- CaSbIO₇ (Imma, No. 74): r2SCAN+rVV10 theoretical band gap 1.76 eV
- bcc Mo, +0.75% shear strain between [110] and [001]: r²SCAN phonon-limited resistivity at 300 K 5.4 μΩ cm; vs measured: unstrained Mo (Im-3m): resistivity 5.17 μΩ cm (273 K)
- SrCu (P6₃/mmc, No. 194): r2SCAN+rVV10 magnetic moment 0.00 μB per atom
- 3C-SiC, -1.2% biaxial strain in the (001) plane: GW (G0W0 from PBE) theoretical smallest direct gap 5.621 eV; vs measured: unstrained SiC (3C, F-43m): smallest direct gap 6.0 eV (298 K)
- LiCaAlN2 (P21/c): HSE theoretical band gap 4.02 eV
- TlAgSe (Pnma, No. 62): r2SCAN+rVV10 shear modulus 14 GPa, Young's modulus 39 GPa
- Pb₂GeSn (P3m1, No. 156): PET-OMAD-S (machine-learned potential) formation energy 0.21 eV per atom
- Sc₂H₃ (Pm-3m, No. 221): r²SCAN magnetic moment 0.07 μB per atom
- RbTlCl2 (Amm2): r²SCAN theoretical band gap 3.00 eV
- TlInS₂-II: HSE theoretical least direct gap 1.90 eV; vs measured: TlInS2 (layered, C2/c): smallest direct gap 2.58 eV (10 K, absorption and reflection spectroscopy)
- delafossite InCuO₂ (R-3m, No. 166): GGA-PBEsol (remark: doubtful) hole mass (harmonic mean over directions) 3.515 m_e
- Na₂PdAs₂ (Cmcm, No. 63): r²SCAN magnetic moment 0.00 μB per atom